Computed values

| Compound | Symmetry | Method | Calculated E$_{gap}$ [eV] | experiment |
|---|---|---|---|---|
| LiRhS$_{2}$ | R$\bar{3}$m | rVV10 | 0.87 | - |
| gallium selenide | C2/m | r²SCAN+rVV10 | 1.04 | GaSe (P-6m2): band gap 1.99 eV (micro-photoluminescence peak at room temperature) |
| BaSrNCl | R3m | optB86b-vdW | 1.57 | - |
| K$_{6}$AuH$_{2}$F$_{3}$ | C2/m | DFT-HSE06 | 3.39 | - |
| hafnium titanate | P$\bar{1}$ | GW (G₀W₀@r²SCAN) | 5.20 | HfTiO4 (orthorhombic, Pbcn): optical gap 3.42 eV (film, annealed, indirect allowed transition, XPS Hf:Ti 0.38:0.62, optical absorption) |
| FeNiCo2Ge8 | Immm | r²SCAN+rVV10 | 0.00 | - |
| C$_{6}$H$_{8}$N$_{2}$O | P2$_{1}$/c | DFT-HSE06 | 4.27 | - |
| Cu$_{2}$ZnSiTe$_{4}$ | I$\bar{4}$2m | HSE06+D3 | 1.17 | band gap 1.47 eV (stannite, 300 K, direct) |
| VNbSiGe | Pmm2 | DFT-HSE06 | 0.00 | - |
| Nb$_{2}$S$_{9}$ | P$\bar{1}$ | GW (G₀W₀@r²SCAN) | 2.19 | - |
| CsHg | P$\bar{1}$ | DFT-HSE06 | 0.00 | - |
| C$_{4}$H$_{9}$CdCl$_{3}$N$_{2}$O | P2$_{1}$/c | DFT-HSE06 | 5.42 | - |